Computed values

According to r2SCAN+rVV10, TlIn7N8 in P3m1 has a G-modulus of 53 GPa and a Young's modulus of 141 GPa. At the r²SCAN level, CaAl2Si2O8 in P-3c1 (T = 300 K) shows a frequency below which phonons contribute 50% of κL in 100 nm grains of 118 cm-1 and a frequency below which phonons contribute 90% of κL in 100 nm grains of 305 cm-1. According to MS-B86bl, Hf in Im-3m has an atomic volume of 22 Å3/atom. As measured, Hf (P63/mmc) has a volume of 22.38 Å³/atom (diffraction). According to r²SCAN, Hf2ZrP in Cmcm has an interband ε2 at 0.5 eV of 24, an interband ε2 at 0.75 eV of 26, an interband ε2 at 1 eV of 31, an interband ε2 at 1.25 eV of 27, an interband ε2 at 1.5 eV of 27 and an interband ε2 at 2 eV of 22. At the HSE level, F incorporated on the Se sublattice (F_Se) in Cu2BeSiSe4 in I-42m shows a (+/-) thermodynamic transition level above the valence band edge of 0.60 eV and a (+/-) thermodynamic transition level below the conduction band edge of 1.10 eV. At the r²SCAN level, Si4GeC3 in Cm shows an atomic volume of 13 Å3/atom. At the GLLB-SC level, AgGaS2 in P3m1 (+3% [11-20] uniaxial strain, lateral dimensions fixed) shows a hole conductivity effective mass (directional harmonic mean) of 0.643 m_0. According to r2SCAN+rVV10, Pb2BiInS5 in Cmc21 has a lead 6s occupation number per atom of 1.9, an occupied Pb 6s band centre relative to the VBM of -7.00 eV, a lead 6p occupation number per atom of 1.5, a bismuth 6s occupation number per atom of 2.0, an occupied Bi 6s band centre relative to the VBM of -9.81 eV and a bismuth 6p occupation number per atom of 2.2.